Ca2Pd3GaAl4 (P-4m2, #115) was studied in DFT-r2SCAN (remark: metallic, and in good metals electrons carry most of the heat), where its ratio of bulk modulus to shear modulus equals 3.81, its longitudinal wave velocity equals 4.82 km s⁻¹, its transverse speed of sound equals 2.13 km s⁻¹, its average elastic wave velocity vm equals 2.40 km s⁻¹, its ΘD equals 267 K and its lower limit of lattice thermal conductivity equals 0.71 W/m-K.

Within DFT-r2SCAN, Sc4TiAl5 (P4/mmm, #123) (remark: metallic, and in good metals electrons carry most of the heat) is found to have a ratio of bulk modulus to shear modulus of 1.91, a longitudinal wave velocity of 6.71 km s⁻¹, a transverse speed of sound of 3.72 km s⁻¹, an average elastic wave velocity vm of 4.15 km s⁻¹, a ΘD of 466 K and a lower limit of lattice thermal conductivity of 1.1 W/m-K.

La2Ni2In (Pbam, #55) was studied in DFT-r2SCAN (remark: metallic, and in good metals electrons carry most of the heat), where its ratio of bulk modulus to shear modulus equals 2.53, its longitudinal wave velocity equals 3.68 km s⁻¹, its transverse speed of sound equals 1.87 km s⁻¹, its average elastic wave velocity vm equals 2.10 km s⁻¹, its ΘD equals 220 K and its lower limit of lattice thermal conductivity equals 0.51 W/m-K. When La2Ni2In (tetragonal Mo2FeB2 type, P4/mbm) is measured, the Debye temperature is 226 K (single crystal, calorimetric, specific heat).

PbLa3I3 (I4132) was studied in r2SCAN+rVV10 (remark: metallic, and in good metals electrons carry most of the heat), where its ratio of bulk modulus to shear modulus equals 1.96, its longitudinal wave velocity equals 2.92 km s⁻¹, its transverse speed of sound equals 1.61 km s⁻¹, its average elastic wave velocity vm equals 1.79 km s⁻¹, its ΘD equals 158 K and its lower limit of lattice thermal conductivity equals 0.30 W/m-K.

Within r2SCAN+rVV10, AgAlTe2 (Pmn21, #31) is found to have a ratio of bulk modulus to shear modulus of 2.98, a longitudinal wave velocity of 3.49 km s⁻¹, a transverse speed of sound of 1.68 km s⁻¹, an average elastic wave velocity vm of 1.89 km s⁻¹, a ΘD of 180 K and a lower limit of lattice thermal conductivity of 0.39 W/m-K.

CaRhIr2B2 (Cmmm, #65) was studied in DFT-r2SCAN (remark: metallic, and in good metals electrons carry most of the heat), where its ratio of bulk modulus to shear modulus equals 1.78, its longitudinal wave velocity equals 5.92 km s⁻¹, its transverse speed of sound equals 3.36 km s⁻¹, its average elastic wave velocity vm equals 3.74 km s⁻¹, its ΘD equals 471 K and its lower limit of lattice thermal conductivity equals 1.3 W/m-K.

Y2Mg3Zn2 (C2/m, #12) was studied in DFT-r2SCAN (remark: metallic, and in good metals electrons carry most of the heat), where its ratio of bulk modulus to shear modulus equals 2.85, its longitudinal wave velocity equals 4.31 km s⁻¹, its transverse speed of sound equals 2.11 km s⁻¹, its average elastic wave velocity vm equals 2.36 km s⁻¹, its ΘD equals 247 K and its lower limit of lattice thermal conductivity equals 0.58 W/m-K.

Within r2SCAN+rVV10, BaAu2F12 (P1, #1) is found to have a ratio of bulk modulus to shear modulus of 2.70, a longitudinal wave velocity of 2.33 km s⁻¹, a transverse speed of sound of 1.16 km s⁻¹, an average elastic wave velocity vm of 1.30 km s⁻¹, a ΘD of 157 K and a lower limit of lattice thermal conductivity of 0.43 W/m-K.

Within r2SCAN+rVV10, NH4TlCl4 (I41/a, #88) is found to have a ratio of bulk modulus to shear modulus of 3.05, a longitudinal wave velocity of 2.72 km s⁻¹, a transverse speed of sound of 1.30 km s⁻¹, an average elastic wave velocity vm of 1.46 km s⁻¹, a ΘD of 165 K and a lower limit of lattice thermal conductivity of 0.42 W/m-K.

Within DFT-r2SCAN, Y2Ni2Ag3 (Cmmm) (remark: metallic, and in good metals electrons carry most of the heat) is found to have a ratio of bulk modulus to shear modulus of 2.69, a longitudinal wave velocity of 4.11 km s⁻¹, a transverse speed of sound of 2.05 km s⁻¹, an average elastic wave velocity vm of 2.30 km s⁻¹, a ΘD of 257 K and a lower limit of lattice thermal conductivity of 0.64 W/m-K.

La2Mg4PtCu (Amm2, #38) was studied in DFT-r2SCAN (remark: metallic, and in good metals electrons carry most of the heat), where its ratio of bulk modulus to shear modulus equals 1.97, its longitudinal wave velocity equals 4.08 km s⁻¹, its transverse speed of sound equals 2.25 km s⁻¹, its average elastic wave velocity vm equals 2.50 km s⁻¹, its ΘD equals 260 K and its lower limit of lattice thermal conductivity equals 0.58 W/m-K.

Sc3Au2In3 (P-62m, #189) was studied in DFT-r2SCAN (remark: metallic, and in good metals electrons carry most of the heat), where its ratio of bulk modulus to shear modulus equals 2.07, its longitudinal wave velocity equals 4.15 km s⁻¹, its transverse speed of sound equals 2.25 km s⁻¹, its average elastic wave velocity vm equals 2.51 km s⁻¹, its ΘD equals 271 K and its lower limit of lattice thermal conductivity equals 0.63 W/m-K.